Q: What does DFT-r2SCAN give for MgRu2O6 (P42/mnm)?
A: The 298 K rms displacement ⟨u_c²⟩^(1/2) of magnesium atoms is 0.061 Å, the square root of the mean-square displacement (MSD) of Mg along an axis normal to c at 298 K is 0.075 Å, the 298 K rms displacement ⟨u_c²⟩^(1/2) of ruthenium atoms is 0.047 Å, the square root of the mean-square displacement (MSD) of Ru along an axis normal to c at 298 K is 0.054 Å, the 298 K rms displacement ⟨u_c²⟩^(1/2) of oxygen atoms is 0.065 Å and the square root of the mean-square displacement (MSD) of O along an axis normal to c at 298 K is 0.075 Å.

Task: estimate the r2SCAN+rVV10 result for K2LaSmSe4 (P2/m).
Answer: electron band mass 0.62 m0

Q: What does DFT-HSE06 give for rhombohedral ScBe₃As₃ (R3̄)?
A: The calculated minimum direct band gap is 1.18 eV, the calculated Eg (with SOC) is 0.38 eV and the calculated SOC-corrected minimum direct gap is 1.06 eV.

Q: What does r2SCAN+rVV10 with HSE06 band edges give for interstitial H in Ga2Te3 (Cc) (in the growth that favours it most)?
A: The formation energy in the +1 charge state with the Fermi level at the valence band maximum is 0.84 eV and the formation energy in the -1 charge state with the Fermi level at the valence band maximum is 2.23 eV.

Task: estimate the DFT-r2SCAN result for trigonal SrLa₃Al₈ (P3m1).
Answer: volume-normalized absorption cross section of a small nanosphere in water (400–700 nm) 13 μm²/μm³ and volume-normalized absorption cross section of a small nanosphere in water (700–1350 nm) 4.4 μm²/μm³

Q: What does DFT-r2SCAN give for hexagonal Sc₅Ru₃ (P6₃/mcm)?
A: The Re εr at 633 nm wavelength is 4.0 and the imaginary relative permittivity (2nk) at 633 nm is 29.

Task: estimate the r2SCAN+rVV10 shifted to the HSE06 gap result for Fr4PoS (P4/mmm).
Answer: calculated E_onset − Eg 0.61 eV, direct absorption edge (α = 10 μm⁻¹) 3.08 eV, linear absorption coefficient (direct transitions, 589 nm) 0.30 per μm and ideal solar cell efficiency η (thickness L = 0.5 μm, direct absorption) 13.4 %

Q: What does r2SCAN+rVV10 shifted to the HSE06 gap give for monoclinic C₁₂H₁₈N₄O₆ (P2₁/c)?
A: The real part of the refractive index at 589 nm with the electric field 37° off the a axis is 1.58, the b-axis refractive index at 589 nm is 1.90 and the n(589 nm) at 44° from c is 2.09.

Task: estimate the DFT-r2SCAN result for CaLaRhGe2 (C2/m).
Answer: calcium 3d density of states at the Fermi energy per eV per calcium atom 0.26, lanthanum 5d density of states at the Fermi energy per eV per lanthanum atom 0.50, lanthanum 4f density of states at the Fermi energy per eV per lanthanum atom 0.089, rhodium 4d density of states at the Fermi energy per eV per rhodium atom 0.55, germanium 4s density of states at the Fermi energy per eV per germanium atom 0.023 and germanium 4p density of states at the Fermi energy per eV per germanium atom 0.53

Q: What does r2SCAN+rVV10 give for Cs2Sn3Sb2S10 (P21/c) (at 300 K)?
A: The phonon frequency at 50% of cumulative κ_lat (grain size 100 nm) is 24 cm^-1 and the phonon frequency at 90% of cumulative κ_lat (grain size 100 nm) is 92 cm^-1.

Q: What does r2SCAN+D3(BJ) give for monoclinic sodium metaborate (NaBO₂) (C2/c) (keeping the AgBO₂ lattice)?
A: The minimum optical phonon frequency ω_min at the Γ point (imaginary modes negative) is 25.65 cm^-1.

Q: What does DFT-r2SCAN give for alpha-ZnP2 (P43212)?
A: The volume per atom is 19.7 Å3/atom.
When ZnP2 (P43212) is measured, the volume is 19.99 Å³/atom (diffraction).

Q: What does r2SCAN+rVV10 give for trigonal RhSF (P3m1) (T = 600 K)?
A: The lattice thermal conductivity along the a axis within a single 100 nm grain is 17 W m⁻¹ K⁻¹, the κL along b in a single 100 nm grain is 17 W m⁻¹ K⁻¹ and the lattice thermal conductivity along the c axis within a single 100 nm grain is 0.98 W m⁻¹ K⁻¹.

Q: What does DFT-r2SCAN give for orthorhombic Y₂Cu₃Ga₅ (Ibam)?
A: The average Y Bader charge is 1.69 e, the average Cu Bader charge is -0.60 e and the average Ga Bader charge is -0.32 e.

Q: What does DFT-HSE06 give for tetragonal SrCuCl₄ (I4/mcm)?
A: The largest local spin magnetic moment μ_spin is 0.633 μB.

Q: What does r2SCAN+rVV10 with HSE06 band edges give for a Ga vacancy in tetragonal AgMg₂GaTe₄ (I4̄2m)?
A: The 0–0 transition energy for electron capture starting from charge state 0 is 1.25 eV, the lattice relaxation energy for electron capture by the 0 charge state is 1.11 eV, the mean energy of the phonons coupled to electron capture by a center of charge 0 is 15 meV, the Huang–Rhys factor S (lower bound, electron capture, q = 0) is 76.5 and the classical electron capture barrier ΔEb (initial charge 0) is 0.00 eV.

Q: What does DFT-r2SCAN give for orthorhombic SrIn₃ (Pmmn)?
A: The reflectance (λ = 450 nm) is 65 %, the reflectance (λ = 550 nm) is 64 %, the reflectance (λ = 633 nm) is 64 % and the reflectance (λ = 650 nm) is 64 %.

Q: What does DFT-r2SCAN give for hexagonal Zr₄AuC₂P (P6̄m2)?
A: The (Vxx − Vyy)/Vzz at the C site is 0.00, the zz component of the P electric-field-gradient tensor in its principal axis system is -0.81 ×10²¹ V/m² and the (Vxx − Vyy)/Vzz at the P site is 0.00.

Q: What does r2SCAN+rVV10 give for rhombohedral Rb₃USb₃Se₈ (R3̄m)?
A: The energy above the ground-state hull is 27 meV/atom, the E_coh is 3.50 eV atom⁻¹, the volumetric mass density is 5.11 g cm⁻³ and the formation enthalpy with spin-orbit coupling is -0.926 eV atom⁻¹.

Q: What does r2SCAN with HSE06 band edges give for a B vacancy in orthorhombic YMoB₄ (Pbam) (Wyck. 4h, x/a = 0.21, y/b = 0.81, z/c = 0.5, allowed chemical potentials that minimize the defect's E_f)?
A: The formation energy in the +1 charge state with the Fermi level at the valence band maximum is 1.89 eV and the formation energy in the 0 charge state with the Fermi level at the valence band maximum is 2.17 eV.

Task: estimate the r2SCAN+D3 result for HoSeBr (Pmmn).
Answer: E_exfol 14.5 meV Å⁻²

Q: What does DD-RSH-CAM give for a Pt interstitial in 3C-carborundum (F4̄3m) (remark: further charges may be stable)?
A: The E_ZPL (hole capture, initial charge 0) is 1.36 eV, the E_rel (h⁺ capture at q = 0) is 0.32 eV, the ⟨ħω⟩ (h⁺ capture, initial q = 0) is 71 meV, the lower-bound estimate of the Huang–Rhys parameter S for hole trapping in charge state 0 is 4.5, the classical barrier ΔEb for non-radiative hole capture in the 0 charge state is 0.85 eV and the luminescence band maximum for radiative capture of a hole by the defect with charge 0 is 1.04 eV.

Q: What does r2SCAN+rVV10 give for triclinic C₁₂H₁₀CdN₆O₃ (P1̄)?
A: The number of electrons in occupied 2p states per N atom is 3.5, the band center ε_2p − E_VBM of occupied N states is -3.76 eV, the number of electrons in occupied 1s states per H atom is 0.6 and the band center ε_1s − E_VBM of occupied H states is -5.65 eV.

Task: estimate the r2SCAN with HSE06 band edges result for HfGe2 on AlGaAs2(110) (remark: this method failed a lab check: a barrier's change between two contacts on one III–V crystal; this method failed a lab check: a barrier's change between two nitrides or other such compounds on Si or Ge).
Answer: φBn 0.86 eV and φBp 0.88 eV

Q: What does DFT-HSE06 give for hexagonal ordered Ba₀.₂₅Ca₀.₇₅Se (P6₃/mmc)?
A: The calculated energy band gap is 2.70 eV.

Task: estimate the DFT-HSE06 result for orthorhombic Cu₂MnSiSe₄ (Pmn2₁).
Answer: calculated minimum direct band gap 2.10 eV

Q: What does r2SCAN+rVV10 with HSE06 band edges give for cubic Mg₂Sn (111) on rhombohedral RbTmS₂ (0001) (remark: 4f levels left out)?
A: The VBO (Mg₂Sn − RbTmS₂) is 0.178 eV and the CBO (Mg₂Sn − RbTmS₂) is -2.96 eV.

Task: estimate the r2SCAN+rVV10 result for amorphous TaAlYOx (Ta:Al:Y = 71:17:12) (remark: a learned potential made the glass; this method failed its lab check; its conductivities tend to be low).
Answer: Allen–Feldman (AF) thermal conductivity at room temperature 0.685 W m⁻¹ K⁻¹ and thermal diffusivity α at room temperature 0.313 mm²/s

Task: estimate the r2SCAN+SOC result for orthorhombic Rb₂CoMnS₄ (Fddd).
Answer: orbital magnetic moment of cobalt with spins along c 0.064 μB

Q: What does OFR2 give for RbKCaH4 (I4mm)?
A: The volume per atom is 19.7 Å3/atom.

Task: estimate the r2SCAN+rVV10 result for AgTeSe3 (C2/m).
Answer: L* value 66, redness (a*) -3, CIELAB b* -3 and C*ab 5

Q: What does r2SCAN+rVV10 give for monoclinic Sc₄Te₄Se (C2/m)?
A: The elastic constant C11 is 94.9 GPa, the elastic constant C12 is 38.7 GPa, the elastic constant C13 is 27.8 GPa, the elastic constant C22 is 105 GPa, the elastic constant C23 is 21.1 GPa and the elastic constant C33 is 115 GPa.